With r2SCAN+U shifted to the HSE06 gap, we obtain for the indium aluminum molybdenum oxide In2AlMoO6 [R3] a RI (long-wavelength limit) of 2.10, an electronic contribution to the dielectric constant of 4.42, an index of refraction n for 589 nm light of 2.18, a long-wavelength birefringence of 0.058, a Δn at 589 nm of 0.073 and a direct-transition absorption onset at α = 1 × 10⁴ cm⁻¹ of 2.84 eV.

With r2SCAN shifted to the HSE06 gap, we obtain for KYC8O8 [P4/mcc] a real part of the refractive index at 589 nm with the electric field perpendicular to c of 1.84 and a refractive index n in the crystallographic c direction at λ = 589 nm of 2.10.

Calculations on the scandium sulfide Sc2S3 [Fddd] with HSE06 with spin–orbit coupling yield an intrinsic σ/τ at 900 K of 4.8e-05 ×10¹⁸ per Ω m s.

Calculations on C12H11Cl3CoN6 [P-1] with rVV10 yield a softest optical mode frequency at q = 0 (negative if unstable) of 17.61 cm⁻¹.

With r²SCAN, we obtain for La8CoPd2 [C2/m] a Fermi-level density of states of 0.85 per eV per atom.

Calculations on the zirconium telluride ZrTe [P-6m2] (-1.5% [11-20] uniaxial strain) with GGA-PBEsol yield a softest optical mode frequency at q = 0 (negative if unstable) of 207.8 cm⁻¹.

With HSE, we obtain for BaBiCuTe3 [Pnma] an average volume per atom of 33 Å³/atom.

Calculations on K2Cm2Ti3O10 [I4/mmm] with HSE yield a calculated smallest direct gap of 3.46 eV and a calculated band gap with SOC of 3.25 eV.

Calculations on xenotime YPO4 [I41/amd] with r²SCAN yield an elastic tensor component C11 of 276 GPa, an elastic tensor component C12 of 30.8 GPa, an elastic tensor component C13 of 99.4 GPa, an elastic tensor component C33 of 376 GPa, an elastic tensor component C44 of 77.1 GPa and an elastic tensor component C66 of 17.6 GPa.

Calculations on the Ti-Ir-In compound Ti4Ir2In5 [P2/m] with r²SCAN yield a titanium 3d density of states at the Fermi energy per eV per titanium atom of 0.70, an iridium 5d density of states at the Fermi energy per eV per iridium atom of 0.15, an indium 5s density of states at the Fermi energy per eV per indium atom of 0.014 and an indium 5p density of states at the Fermi energy per eV per indium atom of 0.11.

Measurements on Cu2MnIn (Fm-3m) find a saturation moment per atom of 1 μB (moment per Mn). Calculations on L21 Cu2MnIn with AM05 yield a net spin moment of 0.9 μB/atom.

Calculations on the bismuth copper telluride BiCuTe2 [P3m1] with r2SCAN+rVV10 yield a rigidity modulus of 22 GPa and an elastic modulus (E) of 59 GPa.